DFT results

[PET-OMAD-S (machine-learned potential)] B11 TiAu [P4/nmm]: Hill-averaged shear modulus GH = 68.87 GPa, polycrystalline Young's modulus (Hill) = 179.1 GPa, elastic constant C11 = 195.7 GPa, elastic constant C12 = 140.4 GPa, elastic constant C13 = 113.5 GPa, elastic constant C33 = 219.9 GPa
[LDA] CdCl₂ (cadmium chloride) [P4̄m2], isolated sheet, 1 layer: cleaving energy = 0.27 J m-2
[r2SCAN] Ca-Tl-Ga compound CaTlGa [P6̄m2]: atomic volume = 24.6 A^3/atom
[r2SCAN] Yb4Sb2O [I4/mmm]: mass per unit volume = 9.16 g/cc, E_compound − E_competing phases = -44 meV/atom, cohesive energy per atom = 4.09 eV per atom, total density of states (TDOS) at EF = 0.13 per eV per atom
[HSE06] TlAu₃S₂ (thallium gold sulfide) [R3̄m]: computed min. direct gap = 1.91 eV
[r2SCAN+D3(BJ)-ATM] Rb₂HfI₅Cl [I4mm] (remark: doubtful: it includes the strain energy of another functional's geometry): E_mix (ref. Rb₂HfCl₆ and Rb₂HfI₆, both Fm3̄m) = 9.608 meV/atom
[MACE-MPA-0 (machine-learned potential)] anti-CdI2-type Ag₂F, +1% uniaxial strain along [1-100]: atomic volume = 15.4 A^3/atom [expt.: unstrained Ag2F (P-3m1): volume = 14.56 Å³/atom (diffraction)]
[HSE (25% exact exchange in Si, 33% in Ge) defect energies with mass action] Si, doped with 10^20.47 cm⁻³ B, grown at 1200 °C: log₁₀ of the valence-band hole concentration in cm⁻³ = 20.47, common logarithm of the compensating charge per cubic centimetre = 12.99, solid solubility as log10(atoms/cm³) = 19.68, thermodynamic supersaturation = 0.465 eV